First-principles data

Sr4Ru6O18Cl (I23)
functional: r2SCAN
modulus of the ruthenium nuclear quadrupole coupling e²Qq/h: 44.6 MHz
highest ν_NQR(Ru): 12.4 MHz
electric field gradient (EFG) Vzz at chlorine nuclei: 0.08 ×10²¹ V/m²
Cl quadrupolar asymmetry parameter ηQ: 0.00
modulus of the chlorine nuclear quadrupole coupling e²Qq/h: 0.153 MHz
highest ν_NQR(Cl): 0.076 MHz

TiTa3N4 (Pm-3m)
functional: G0W0@r2SCAN
τe at 2 eV (G₀W₀): 3.6 fs
λ_IMFP of electrons at an energy of 2 eV (G0W0): 1.4 nm
λ_IMFP of electrons at an energy of 5 eV (G0W0): 1.0 nm
G0W0 hole lifetime at 2 eV: 7.5 fs
inelastic mean free path (IMFP) of 2 eV holes from G₀W₀: 7.5 nm

CaV₂Ga₄ (No. 139)
functional: r2SCAN
bulk elastic modulus: 91 GPa

beta-Ga₂O₃ (No. 12), (Fe_Ga + S_O) complex
functional: PBE0
remark: Fe_Ga–S_O(+4) may not be converged
(4+/2+) transition level above the valence band: 1.56 eV

Hf4GaSi (P4/mcc), (211) surface
functional: r2SCAN
electron work function: 4.2 eV

YAgHfS₄ (No. 74)
functional: r2SCAN
Hf–S nearest-neighbor distance: 2.53 Å
Ag–S nearest-neighbor distance: 2.54 Å
Y–S nearest-neighbor distance: 2.71 Å

amorphous Zn29Sn28Zr22Al21 oxide
functional: r2SCAN+rVV10
remark: a learned potential made the glass; this method failed its lab check; its conductivities tend to be low
Allen–Feldman κ at 600 K: 1.01 W/m·K

BaNbS₄ (No. 15)
functional: r2SCAN+rVV10
mean Bader effective charge QB of Ba: 1.51 e
mean Bader effective charge QB of Nb: 1.80 e
mean Bader effective charge QB of S: -0.83 e

SrSnS2 (Pmn21), (010) surface, 11.8 Å film
functional: HSE12
E_vac − E_CBM: 1.9 eV

HfNi4Ir (F-43m)
functional: r2SCAN
ε″ (interband, 0.5 eV): 103
ε″ (interband, 0.75 eV): 104
ε″ (interband, 1 eV): 61
ε″ (interband, 1.25 eV): 44
ε″ (interband, 1.5 eV): 34
ε″ (interband, 2 eV): 23

C₂H₁₀N₂O₁₂S₄Zn₃ (No. 15)
functional: r2SCAN+rVV10
electric field gradient (EFG) Vzz at nitrogen nuclei: 2.27 ×10²¹ V/m²
N quadrupolar asymmetry parameter ηQ: 0.14
modulus of the nitrogen nuclear quadrupole coupling e²Qq/h: 1.12 MHz
highest ν_NQR(N): 0.881 MHz
electric field gradient (EFG) Vzz at carbon nuclei: 3.75 ×10²¹ V/m²
C quadrupolar asymmetry parameter ηQ: 0.38

Mn2Ru4GaGe (R-3m)
functional: r2SCAN
ωp: 3.04 eV
vF,rms: 2.91 ×10⁵ m/s
ρ·λ: 17.0 ×10⁻¹⁶ Ω m²
minimum unscreened plasma frequency: 2.22 eV
maximum plasma frequency: 3.38 eV
best-axis ρλ: 14.1 ×10⁻¹⁶ Ω m²

NiTcBr₆ (No. 162), neutral Brᵢ, 24-atom cell, chemical potentials of the pure elements
functional: MS-B86bl
remark: doubtful: it includes the strain energy of another functional's geometry
defect formation energy: 2.4 eV

ordered Ga₀.₂₅Al₀.₇₅Sb (No. 215)
functional: r2SCAN+rVV10 and r2SCAN
electron–LO-phonon coupling constant αe: 0.064
stabilisation energy of the electron polaron: 2.3 meV
conduction-band polaron mass: 0.13 m_0
Frohlich coupling strength for holes: 0.112
hole-polaron binding energy Eb: 4.1 meV
hole-polaron mass m_pol: 0.38 m_0

Cd₂AuPuO₆ (No. 12)
functional: r2SCAN+U
formation energy from the elements: -1.7 eV/atom

TaCoIr₂ (No. 119)
functional: LDA
density of electronic states g(E) within roughly 0.2 eV on either side of the Fermi level: 0.945 states/eV per atom
⟨vF⟩: 2.668 10⁵ m/s

Ho₃Ga₅O₁₂ (No. 230)
functional: GW (G0W0@r2SCAN)
remark: 4f levels left out
computed VBM–CBM gap: 6.0 eV

Co₂FeSi (No. 123)
functional: HSE06
computed band gap in one spin channel: 0.61 eV

Fm3̄m Cu(110)/Ia3̄ Tm₂O₃(110) stack
functional: r2SCAN+rVV10 with HSE06 band edges
remark: this method failed a lab check: a barrier's change between two metals on one substrate; 4f levels left out
n-type Schottky barrier height: 1.97 eV
p-type Schottky barrier height: 3.67 eV

CaMgSiS₄ (No. 62)
functional: r2SCAN+U, at the ground state's structure
estimated EC − E_5d(Ce³⁺): 1.19 eV

RhCu₂ (No. 164)
functional: r2SCAN
shear modulus μ: 80.6 GPa
tensile modulus: 213 GPa
Poisson's coefficient ν: 0.32
D_calc: 10.3 g/cm3
bulk modulus B: 197 GPa
A^U: 1.0

Ti₄W₂C₃P₃ (No. 15)
functional: r2SCAN
average volume per atom: 12 Å³ per atom

V₆Fe₇ (No. 166)
functional: r2SCAN
bulk elastic modulus: 156 GPa

wolframite-type MgWO₄ (No. 13)
functional: BEEF-vdW, under hydrostatic pressure
bulk elastic modulus: 129 GPa
expt.: bulk modulus 160 GPa (wolframite, powder, high-pressure x-ray diffraction)